Laboratory data

compound & method & cell volume V \\
\hline
EuTe (Fm-3m, Z = 4, normal pressure) & experiment & 286.2 Å³, or 35.77 Å³ per atom \\
C9H8ClNO5 (P-1, 48 atoms per cell, 136 K, diffraction) & experiment & 503.1 Å³, or 10.48 Å³ per atom \\
GdRhIn5 (tetragonal, P4/mmm, 7 atoms per cell, single crystal, 20 K, synchrotron x-ray diffraction) & experiment & 156.7 Å³, or 22.38 Å³ per atom \\
LaAlSi (I41md, Z = 4, single crystal, 150 K, single-crystal X-ray diffraction) & experiment & 271.8 Å³, or 22.65 Å³ per atom \\
FeAs2 (Pnnm, 6 atoms per cell, powder) & experiment & 91.46 Å³, or 15.24 Å³ per atom \\
SmRuAsO (ZrCuSiAs type, tetragonal, P4/nmm, 8 atoms per cell, 300 K, powder XRD) & experiment & 134.5 Å³, or 16.82 Å³ per atom \\
KI (Fm-3m, 8 atoms per cell, diffraction) & experiment & 350.3 Å³, or 43.78 Å³ per atom \\
LaOF (R-3m, hexagonal axes, Z = 6, diffraction) & experiment & 287.3 Å³, or 15.96 Å³ per atom \\
LiInCr4S8 (A-site ordered cubic spinel, F-43m, 56 atoms per cell, 300 K, synchrotron powder XRD) & experiment & 1040 Å³, or 18.57 Å³ per atom \\
BaSiNi2 (Pmmn, 8 atoms per cell, X-ray diffraction) & experiment & 160 Å³, or 20.00 Å³ per atom \\
TaV2 (MgCu2 type, Fd-3m, 24 atoms per cell, neutron diffraction) & experiment & 367.1 Å³, or 15.29 Å³ per atom \\
Cr2Hf (MgCu2 type, Fd-3m, 24 atoms per cell, marked 1200 in table) & experiment & 365.5 Å³, or 15.23 Å³ per atom \\